DFT results

| Compound | Symmetry | Case | measured | Method | Remark | Top optical phonon [cm-1] |
|---|---|---|---|---|---|---|
| InGa3Al4N8 | R3m | - | - | DFT (r2SCAN) | without LO-TO splitting | 862 |
| monoclinic CoCu11 | C2/m | - | - | DFT-PBEsol | without LO-TO splitting | 271 |
| rhombohedral nickel carbonate | R-3c | - | - | r2SCAN+U | without LO-TO splitting | 1442 |
| orthorhombic Pd4AuCuSn2 | Pmmm | - | - | DFT (r2SCAN) | without LO-TO splitting | 193 |
| tetragonal barium titanate | - | - | highest zone-centre phonon = 515 cm⁻¹ (single crystal, Raman) | DFT (r2SCAN) | has imaginary modes; without LO-TO splitting | 552 |
| IrRhZnSi | F-43m | - | - | hybrid DFT (HSE06) | without LO-TO splitting | 256 |
| orthorhombic lead metatantalate | Pmma | - | - | MACE-MPA-0 (machine-learned potential) | without LO-TO splitting | 843 |
| trigonal In2Ga4P3As3 | P3m1 | - | - | DFT-PBEsol | without LO-TO splitting | 364 |
| orthorhombic SrZn2O3 | Immm | - | - | PBE0 | without LO-TO splitting | 591 |
| orthorhombic MgCr2O6 | Amm2 | - | - | r2SCAN+U | without LO-TO splitting | 1088 |
| trigonal PtSSe | P3m1 | at 4 GPa | - | r2SCAN+D3(BJ) | without LO-TO splitting | 336 |
| trigonal TiMoGeC3 | P3m1 | - | - | DFT-PBEsol | without LO-TO splitting | 784 |